{"compound": "SnAs2", "space_group": "Pa-3, #205", "method": "r²SCAN+rVV10", "interband ε2 (0.5 eV)": 32, "interband ε2 (0.75 eV)": 19, "interband ε2 (1 eV)": 14, "interband ε2 (1.25 eV)": 12, "interband ε2 (1.5 eV)": 15, "interband ε2 (2 eV)": 24}
{"compound": "Zn5Hg2S4Se3", "space_group": "R3m, #160", "method": "DFT-HSE06", "calculated smallest direct gap [eV]": 0.745}
{"compound": "Cr5Ta4Ti", "space_group": "P4/mmm, #123", "method": "PET-OMat-S (machine-learned potential)", "energy of formation [eV per atom]": 0.00}
{"compound": "Al3Rh2Ti", "space_group": "P4/mmm, #123", "method": "DFT-r2SCAN", "net moment [μB per atom]": 0.00}
{"compound": "Sr4SbPO", "space_group": "I4mm, #107", "system": "hole transport", "method": "r²SCAN+SOC", "highest power factor over relaxation time (300 K) [×10¹⁰ W/(m K² s)]": 5.9, "highest power factor over relaxation time (600 K) [×10¹⁰ W/(m K² s)]": 14, "highest power factor over relaxation time (900 K) [×10¹⁰ W/(m K² s)]": 24}
{"compound": "AgPtBa2N", "space_group": "P4/mmm, #123", "method": "DFT-r2SCAN", "density [g/cm³]": 7.606, "mean distance to the nearest neighbour [Å]": 2.623, "lattice constant a [Å]": 5.804, "lattice constant c [Å]": 3.835, "mean distance from the Pt site to its 2 nearest neighbours [Å]": 1.917}
{"compound": "monoclinic ZrO2", "system": "N-on-O substitution paired with an O vacancy", "method": "DFT-r2SCAN", "lowest energy found relative to the nearest pair (charge +1, 4.75 Å apart) [eV]": 0.49, "lowest energy found relative to the nearest pair (charge +1, 4.85 Å apart) [eV]": 0.55}
{"compound": "TaZr2C2", "space_group": "C2/c, #15", "method": "DFT-r2SCAN", "field gradient Vzz (Ta) [×10²¹ V/m²]": -22.7, "field gradient's asymmetry (Ta)": 0.64, "quadrupole coupling size (Ta) [MHz]": 1740, "highest NQR line (Ta) [MHz]": 357, "field gradient Vzz (C) [×10²¹ V/m²]": 0.52, "field gradient's asymmetry (C)": 0.41}
{"compound": "PuU2Na3N6", "space_group": "C2/m, #12", "method": "r²SCAN shifted to the HSE06 gap", "refractive index at 589 nm (at 37° from c)": 2.30, "refractive index at 589 nm (at 49° from a)": 3.35, "refractive index at 589 nm (along b)": 3.63}
{"compound": "Li4AlNbO6", "space_group": "C2", "method": "r²SCAN+SOC", "valence spin splitting [meV]": 7, "conduction spin splitting [meV]": 0.00}
{"compound": "C28H28Cu2I2N6S2", "space_group": "P-1, #2", "method": "DFT-HSE06", "calculated band gap [eV]": 2.50}
{"compound": "ZrMnI6", "space_group": "P-31c, #163", "method": "r²SCAN+U+rVV10", "mean Bader charge (Mn) [e]": 1.21, "mean Bader charge (Zr) [e]": 2.04, "mean Bader charge (I) [e]": -0.54}
{"compound": "GaIn3Se2S2", "space_group": "R3m, #160", "system": "at 1.5 GPa", "method": "r²SCAN+D3(BJ)", "change in volume [%]": -4.509}
{"compound": "RuCoYP2", "space_group": "I-4m2, #119", "method": "DFT-r2SCAN", "unscreened plasma energy of free electrons [eV]": 3.96, "least unscreened plasma energy over polarisations [eV]": 3.41, "lowest plasmon [eV]": 19.63, "sunlight absorbed by an opaque piece [%]": 46, "daylight through a 10 nm film [%]": 25, "width of hyperbolic range [eV]": 0.00}
{"compound": "Rh4Mg8B", "space_group": "Fd-3m, #227", "method": "DFT-r2SCAN", "elastic constant (C11) [GPa]": 125, "elastic constant (C12) [GPa]": 61.2, "elastic constant (C44) [GPa]": 29.8}
{"compound": "KGeON(1 2 0)", "space_group": "Pca21, #29", "system": "terminated by K (out of KGe), with O, N, Ge (out of KGe) and K beneath, from the bulk band edges", "method": "DFT-HSE06", "surface ionization energy [eV]": 4.80}
{"compound": "C22H14", "space_group": "P21", "method": "r²SCAN+rVV10", "calculated least direct gap [eV]": 2.41, "experiment": "optical gap 3.2 eV (20 K, transmission EELS)"}
{"compound": "IrRhCo4", "space_group": "F-43m, #216", "method": "DFT-r2SCAN", "absorption of a small sphere in water (400 to 700 nm) [μm²/μm³]": 14, "absorption of a small sphere in water (700 to 1350 nm) [μm²/μm³]": 3.6}
{"compound": "Pb2Pt2K", "space_group": "C2/m, #12", "method": "DFT-r2SCAN", "electrons per atom (filled shells, K 3p)": 6.0, "band centre from the Fermi level (filled shells, K 3p) [eV]": -14.71, "electrons per atom (filled shells, Pt 5d)": 9.1, "band centre from the Fermi level (filled shells, Pt 5d) [eV]": -2.83, "electrons per atom (filled shells, Pb 6s)": 1.7, "band centre from the Fermi level (filled shells, Pb 6s) [eV]": -8.59}
{"compound": "Y4C3", "space_group": "I-43d, #220", "method": "DFT-r2SCAN", "highest phonon frequency [cm-1]": 583, "highest longitudinal phonon frequency at gamma [cm-1]": 583, "mean phonon frequency [cm-1]": 263, "Debye temperature of the mean phonon frequency [K]": 505, "widest phonon gap [cm-1]": 95, "zero point energy [meV/atom]": 49.0}
{"compound": "GaHg2CuSe3S", "space_group": "Cm, #8", "system": "Cm order with 67% unlike pairs", "method": "DFT-HSE06", "calculated band gap [eV]": 0.60}
{"compound": "C3H8CaNO7P", "space_group": "P21, #4", "method": "r²SCAN+rVV10", "electron mass (at 11° from [10−1]) [m_e]": 3.2, "electron mass (along b) [m_e]": 4.0, "electron mass (at 9° from [101]) [m_e]": 6.0}
{"compound": "Cu2NiCoRu2Ti6", "space_group": "I4mm, #107", "method": "AM05", "remark": "doubtful: it includes the strain energy of another functional's geometry", "energy of mixing from Ti3RuCoCu and Ti3RuNiCu in the P4mm structure [meV/atom]": -0.969}
{"compound": "Ta2W3Mn", "space_group": "R-3m", "method": "AM05", "net moment [μB per atom]": 0.28}